{"formula": "K2CaI2Br2", "sg": "Immm", "xc": "r2SCAN+rVV10", "energy above the convex hull [meV atom⁻¹]": 50, "atomisation energy per atom [eV per atom]": 3.33, "ρ [g/cm^3]": 3.48, "ΔHf (incl. SOC) [eV per atom]": -1.902}
{"formula": "sodium silicide", "sg": "C2/c", "case": "substitutional Sb impurity at the Si site (Sb(Si)), Wyckoff site 8f, x = 0.06, y = 0.2, z = 0.69", "xc": "r2SCAN with HSE06 band edges", "transition level ε(+/0) measured from the VBM [eV]": 0.93, "transition level ε(+/0) measured down from the CBM [eV]": 0.75}
{"formula": "CuAu-type In0.5Ga0.5As", "case": "defect pair of a substitutional Si impurity at the Ga site and a substitutional Si impurity at the Ga site (Si(Ga)–Si(Ga)), ordered alloy phase", "xc": "HSE", "remark": "Si_Ga–Si_Ga(+2) can rearrange into a lower defect", "spin magnetic moment in the +2 charge state [μB]": 0}
{"formula": "CaFe(NO)(CN)5·4H2O", "sg": "P-1", "xc": "r2SCAN+rVV10", "electron DOS effective mass [m_e]": 27, "effective density of states in the conduction band at 300 K [cm^-3]": 3.6e+21, "energy separation between the two lowest conduction bands [eV]": 0.00, "valence-band hole effective mass [m_e]": 10, "hole effective mass parallel to the layers [m_e]": 6.8, "DOS effective mass m*_DOS (holes) [m_e]": 15}
{"formula": "ZnIrTaO6", "sg": "P42nm", "case": "Mössbauer hyperfine parameters of 193Ir", "xc": "r²SCAN", "isomer shift at Ir nuclei with respect to a metallic Ir absorber [mm/s]": -0.23}
{"formula": "RbCaCuF6", "sg": "Imma", "xc": "r²SCAN", "ΔE to next VB (same spin) [eV]": 0.50}
{"formula": "Mn2O(PO4)", "sg": "Pnma", "xc": "r2SCAN+U", "elastic shear modulus [GPa]": 38.9, "tensile modulus [GPa]": 104, "negative ratio of transverse to axial strain": 0.34, "ρ [g/cm^3]": 3.87, "bulk modulus of elasticity [GPa]": 103, "universal anisotropic index": 0.94}
{"formula": "CaMgB6O8(OH)6·3H2O", "sg": "P2/c", "xc": "r2SCAN shifted to the HSE06 gap", "static index of refraction (electronic only)": 1.53, "high-frequency dielectric constant": 2.35, "index of refraction n for 589 nm light": 1.54, "birefringence Δn at long wavelengths": 0.046, "birefringence value (Δn) at λ = 589 nm": 0.046, "Abbe's number": 90, "measured": "refractive index = 1.53 (hydroboracite, at 589 nm, anisotropic crystal)"}
{"formula": "BaPt2Sn2", "sg": "P21/m", "xc": "r²SCAN", "elastic shear modulus [GPa]": 26.3, "tensile modulus [GPa]": 71.9, "negative ratio of transverse to axial strain": 0.36, "ρ [g/cm^3]": 10.5, "bulk modulus of elasticity [GPa]": 88.4, "universal anisotropic index": 0.84}
{"formula": "tetragonal spinel ZnV2O4", "xc": "GGA-PBEsol", "N(E) within ~0.4 eV of EF [states/eV per atom]": 0.620, "maximum spin magnetic moment on a single atom [μB]": 1.536, "measured": "ordered moment = 0.65 μB (for V, 1.8 K, neutron powder diffraction)"}
{"formula": "tin(II) telluride", "sg": "Pnma", "case": "substitutional Co impurity at the Sn site (Co(Sn))", "xc": "r2SCAN+rVV10 with HSE06 band edges", "transition level ε(0/-) measured from the VBM [eV]": 0.29, "transition level ε(0/-) measured down from the CBM [eV]": 0.17}
{"formula": "Sc5ZnSn3", "sg": "P63/mcm", "xc": "r²SCAN", "Fermi-level density of states g(EF) in the presence of SOC [per eV per atom]": 0.72}
{"formula": "BeGe2O5", "sg": "Pnnm", "xc": "r²SCAN", "elastic shear modulus [GPa]": 102, "tensile modulus [GPa]": 256}
{"formula": "non-crystalline Si0.44H0.35C0.21 (1.864 g/cm3)", "xc": "r2SCAN+rVV10", "remark": "a learned potential made the glass; the alloy has partly unmixed", "average Born dynamical charge of carbon [e]": -2.40, "average Born dynamical charge of hydrogen [e]": -0.48, "average Born dynamical charge of silicon [e]": 1.53}
{"formula": "germanium(IV) chloride", "sg": "C2/c", "case": "pressure: 3 GPa", "xc": "HSE06+D3(BJ)", "frequency of the lowest Γ-point optical mode (negative values denote imaginary frequencies) [cm⁻¹]": 57.01}
{"formula": "γ-nickel(II) orthosilicate", "case": "pressure: 10 GPa", "xc": "HLE17", "maximum spin magnetic moment on a single atom [μB]": 1.593, "measured": "Ni2SiO4 (Pnma) at ambient pressure: ordered moment = 2.03 μB (for Ni, 2 K, neutron powder diffraction)"}